Calculated properties

neodymium copper oxide Nd4Cu2O7 [C2/m] by r²SCAN -> maximum phonon frequency 669 cm^-1, highest zone-center longitudinal optical phonon frequency 659 cm^-1, arithmetic mean of the phonon frequencies 274 cm^-1, Debye temperature from the mean lattice vibrational frequency 526 K, maximum phonon gap 0 cm^-1, zero-point energy 51.0 meV atom⁻¹
strontium oxide SrO3 [Aea2], O-site Cl (ClO), Wyckoff position 8b at (0.12, 0.14, 0.62) by r2SCAN with HSE06 band edges (remark: further charges may be stable) -> number of unpaired spins in charge state 0 1, number of unpaired spins in charge state -1 0.00
CsK2TiF6 [P21/c] by r2SCAN+U -> main component Vzz of the EFG tensor at Cs -12.5 ×10²¹ V/m², Cs quadrupolar asymmetry parameter ηQ 0.54, Cs quadrupolar coupling magnitude 1.04 MHz, highest pure quadrupole resonance frequency of cesium 0.216 MHz, main component Vzz of the EFG tensor at K -1.73 ×10²¹ V/m², K quadrupolar asymmetry parameter ηQ 0.98
potassium calcium cerium fluoride K2CaCeF8 [I-4m2] by r²SCAN -> Ce–F nearest-neighbor distance 2.29 Å, Ca–F nearest-neighbor distance 2.42 Å, K–F nearest-neighbor distance 2.60 Å
intermetallic Ni2Al5 [C2/c] by r²SCAN -> absorption cross section per unit volume of a small sphere in water from 400 to 700 nm 10 μm²/μm³, absorption cross section per unit volume of a small sphere in water from 700 to 1350 nm 3.7 μm²/μm³
a-TaYOx (Ta:Y = 50:50) by r2SCAN+rVV10 (remark: a learned potential made the glass; this method failed its lab check; its conductivities tend to be low) -> Allen-Feldman thermal conductivity at 300 K 0.776 W/m-K, thermal diffusivity α at 300 K 0.330 mm²/s
Sr2SeH2 [I4/mmm], +2.25% shear strain between [110] and [001] by PBEsol -> lowest zone-center optical phonon frequency (negative if imaginary) 96.37 cm^-1, one-third of the trace of the high-frequency dielectric tensor 5.237, direction-averaged n(0) 2.288
barium tin telluride BaSn5Te6 [C2/m] by r2SCAN with spin–orbit coupling -> valence-band spin splitting Δv 0.00 meV, α (VB spin splitting) 0.00 eV Å, magnitude of the conduction-band spin splitting 0.00 meV, spin-splitting coefficient α for conduction electrons 0.00 eV Å
TiSi3C4 [Amm2], under biaxial strain of +1% in the (001) plane by M08-SO -> calculated min. direct gap 5.112 eV
Eu2As6O11 [P1] by r²SCAN -> energy above the ground-state hull 46 meV atom⁻¹, atomization energy per atom 4.53 eV atom⁻¹, ρ 5.23 g cm⁻³
intermetallic VMnAl2 [P4/mmm], under biaxial strain of -1.5% in the (001) plane by LDA -> N(E) within ~0.2 eV of EF 0.739 states/eV per atom, average electron speed at the Fermi level 2.881 10⁵ m/s, spin polarization near the Fermi level -0.19 %, largest local spin magnetic moment μ_spin 2.104 Bohr magnetons, magneto-crystalline anisotropy energy per atom (positive values indicate an easy axis) 0.068 meV atom⁻¹, E_MCA/V (easy axis positive) 0.843 MJ/m³
CsNa2TaSe3O [Cm] by G0W0+BSE -> binding energy Eb of the lowest-energy direct exciton 0.941 eV, lowest bright exciton energy 3.764 eV, refractive index n at 589 nm with electron-hole interaction 2.084
thulium platinum phosphide TmPtP [P-6m2] by r²SCAN -> resistivity–mean free path product along the worst axis 18.5 ×10⁻¹⁶ Ω m²
wurtzite GaN [P63mc], In on Ga's site by HSE06 -> net magnetic moment of the defect with charge 0 0 Bohr magnetons
CdB12H12 [Cc] by r2SCAN+rVV10 -> mean Bader charge on cadmium atoms 1.23 e, mean Bader charge on boron atoms 0.51 e, mean Bader charge on hydrogen atoms -0.61 e
In5Al3As4Sb4 [R3m] by HISS+SOC -> calculated min. direct gap 0.149 eV
Y1.5In0.5O3 [Ia-3], chemically disordered alloy by HSE06 -> calculated band gap in the presence of spin-orbit coupling 4.49 eV, calculated minimum direct band gap 4.63 eV, calculated bandgap bowing coefficient b 2.40 eV; vs expt.: Y1.5In0.5O3 (alloy, Ia-3): band gap = 4.7 eV (film, UV-vis transmission)
LuPo [Fm-3m] by r2SCAN+rVV10 -> 5d-projected local density of states at the Fermi level per eV per lutetium atom 1.04, 4f-projected local density of states at the Fermi level per eV per lutetium atom 0.001, 6p-projected local density of states at the Fermi level per eV per polonium atom 0.067
barium silver titanium oxide Ba4AgTi3O12 [Im-3m] by r²SCAN -> 4d-projected local density of states at the Fermi level per eV per silver atom 0.91, 5d-projected local density of states at the Fermi level per eV per barium atom 0.002, 3d-projected local density of states at the Fermi level per eV per titanium atom 0.086, 2p-projected local density of states at the Fermi level per eV per oxygen atom 0.16
GaS [R-3m], (0001) surface, ending in S over Ga, from the bulk band edges by r2SCAN+rVV10 -> surface ionization energy 5.8 eV; vs expt.: GaS (P63/mmc): surface ionisation energy = 6.5 eV (ultraviolet photoemission in ultrahigh vacuum)
strontium gold telluride Sr2AuTe [Cmcm] by r2SCAN+rVV10 -> unscreened Drude plasma frequency ħω_p 2.92 eV, lowest unscreened intraband plasma energy over electric-field directions 0.81 eV, lowest plasmon excitation energy 1.41 eV, width of the transparent region above the plasmon frequency 0.00 eV, solar-weighted absorptance of an optically thick sample 67 %, daylight transmittance of a 10 nm film 65 %
Ca2Ge3O8 [C2/m], native O interstitial (O_{i}) by r2SCAN with HSE06 band edges -> number of unpaired spins in charge state +2 0.00, number of unpaired spins in charge state +1 1, number of unpaired spins in charge state 0 0.00, number of unpaired spins in charge state -2 0.00
intermetallic SrAu3Ga4 [P4/mmm] by r²SCAN -> ε′(633 nm) -15, absorptive part ε2 of the complex permittivity for 633 nm light 23
Ti4VSe8 [C2/m] by HSE06 -> calculated band gap 0.1 eV